Simulation summary

Task: estimate the DFT-LDA result for Pt$_{5}$Au [#123].
Answer: cell volume per atom 15.0 A^3/atom

Q: What does DFT (PBEsol) give for B3 beryllium monosulfide ((001) in-plane biaxial strain of -3%)?
A: The strain energy E$_{s}$ is 15.27 meV per atom and the average in-plane stress (tensile positive) is -5.785 GPa.

Q: What does r2SCAN meta-GGA give for Ca$_{2}$MnO$_{3}$ [#71] (remark: without LO-TO splitting)?
A: The highest Γ-point phonon frequency is 660 cm-1.

Q: What does r²SCAN+D3(BJ)+SOC give for a neutral native lanthanum interstitial in LaZrGe [#129] (pure-element reservoirs, 24-atom supercell) (remark: doubtful: it includes the strain energy of another functional's geometry)?
A: The formation enthalpy is 1.44 eV.

Q: What does r²SCAN+rVV10 give for K3TlCl4 [I4/mmm]?
A: The closest K–Cl contact distance is 3.08 Å and the closest Tl–Cl contact distance is 3.13 Å.

Task: estimate the r²SCAN+rVV10 with HSE06 band edges result for a substitutional fluorine impurity at the selenium site in molybdenum sulfoselenide (MoSeS) [#187] (growth conditions giving the lowest defect formation energy) (remark: further charges may be stable).
Answer: defect formation energy ΔH$_{D}$,q (q = +1, E$_{F}$ = E$_{V}$) 0.41 eV and defect formation energy ΔH$_{D}$,q (q = -1, E$_{F}$ = E$_{V}$) 2.87 eV

Q: What does HSE06 with spin–orbit coupling give for mobile holes (h⁺) in Ca$_{4}$SiN$_{4}$ [#14]?
A: The maximum power factor per unit relaxation time (PF/τ) at 300 K is 6.6 ×10¹⁰ W/(m K² s).

Q: What does r2SCAN meta-GGA give for Ca$_{8}$RhPt$_{2}$ [#8]?
A: The D(E$_{F}$) is 0.43 per eV per atom.

Task: estimate the r2SCAN meta-GGA result for TmWO$_{4}$Cl(010) [#2] (Cl-terminated, with O beneath, from the bulk band edges) (remark: 4f levels left out).
Answer: conduction band minimum below the vacuum level 4.62 eV

Task: estimate the r²SCAN+rVV10 shifted to the HSE06 gap result for CsLaCdSe3 [Cmcm].
Answer: photon energy at which the direct absorption coefficient reaches 1 μm⁻¹ 3.12 eV, calculated absorption onset relative to the band gap 0.08 eV, photon energy at which the direct absorption coefficient reaches 10 μm⁻¹ 3.68 eV, direct contribution to the absorption coefficient at 589 nm 0.00 per μm and photovoltaic efficiency limit of a 0.5 μm film from direct optical transitions 3.3 %

Q: What does SevenNet-0 (machine-learned potential) give for Rb$_{2}$SO$_{2}$F$_{4}$ [#139]?
A: The E$_{f}$ is -1.99 eV/atom.

Task: estimate the r²SCAN shifted to the HSE06 gap result for lanthanum orthoborate (LaBO$_{3}$) [#40].
Answer: n$_{∞}$ 1.77, electronic dielectric constant 3.13, refractive index at a wavelength of 589 nm 1.79, static electronic birefringence 0.108, birefringence value (Δn) at λ = 589 nm 0.113 and Abbe coefficient 54
When LaBO3 (Pnma) is measured, the refractive index is 1.877 (powder, at 589 nm, middle principal value, grain immersion in white light).

Q: What does r²SCAN with spin–orbit coupling give for holes in ZrGe2O6 [C2/c]?
A: The maximum power factor per unit relaxation time (PF/τ) at 300 K is 9.8 ×10¹⁰ W/(m K² s), the maximum power factor per unit relaxation time (PF/τ) at 600 K is 15 ×10¹⁰ W/(m K² s) and the maximum power factor per unit relaxation time (PF/τ) at 900 K is 17 ×10¹⁰ W/(m K² s).

Q: What does HSE06 hybrid DFT give for BiCuNiO$_{4}$ [#74]?
A: The calculated minimum vertical gap between the valence and conduction bands is 0.38 eV.

Task: estimate the r2SCAN meta-GGA result for ordered NiPSe$_{1.5}$S$_{1.5}$ [#1].
Answer: Curie-Weiss temperature θ$_{CW}$ -161 K

Q: What does r²SCAN with HSE06 band edges give for a native arsenic interstitial in GaAl$_{2}$As$_{3}$ [#9] (remark: further charges may be stable)?
A: The ε(+3/+1) − E$_{v}$ is 0.10 eV, the E$_{c}$ − ε(+3/+1) is 1.98 eV, the ε(0/-1) − E$_{v}$ is 1.09 eV and the E$_{c}$ − ε(0/-1) is 0.99 eV.